Simulation summary

Q: What does HSE06 give for ε-FeSi-type NiSi?
A: The volume is 11.1 Å³/atom.
As measured, NiSi (Pnma) has a volume of 12.10 Å³/atom (diffraction).

Task: estimate the r²SCAN+rVV10 shifted to the HSE06 gap result for monoclinic C10H20CuN2O6 [P21/c, no. 14].
Answer: refractive index at 589 nm (at 13° from a) 1.50, refractive index at 589 nm (along b) 1.52 and refractive index at 589 nm (at 36° from c) 1.60

Task: estimate the r2SCAN result for tetragonal Cr4 V1 W3 [P4/mmm, no. 123].
Answer: mean Bader basin volume (V) 11.2 Å³, mean Bader basin volume (W) 16.8 Å³ and mean Bader basin volume (Cr) 11.5 Å³

Task: estimate the r²SCAN with HSE06 band edges result for interstitial H in GaAl3N4 [P-43m] (in the growth that favours it most).
Answer: formation energy with Fermi level in mid gap 1.98 eV

Q: What does PBEsol+DMFT give for orthorhombic N3 Sc2 Ti1 [Immm, no. 71] (lattice fixed to that of Sc2ZrN3)?
A: The largest lasting moment of a d shell in the paramagnet is 0.094 μB, the largest instantaneous moment of a d shell is 1.367 μB and the mass enhancement of the quasiparticles is 1.137.

Task: estimate the PET-OMAD-S (machine-learned potential) result for orthorhombic As1 Ga1 In1 P1 (010) [Pmm2, no. 25] (14.2 Å thick).
Answer: surface energy 0.65 J/m2

Task: estimate the r²SCAN, of the electrons alone, at long wavelengths result for Cd2O(OH)2 [P-3m1].
Answer: birefringence 0.217 and refractive index 1.991

Task: estimate the r²SCAN0 result for monoclinic Mg1 O6 Si1 Y2 [P21/c, no. 14].
Answer: calculated least direct gap 8.74 eV, calculated band gap with spin-orbit coupling 8.63 eV, density 5.33 g/cm³ and energy above competing phases 63 meV/atom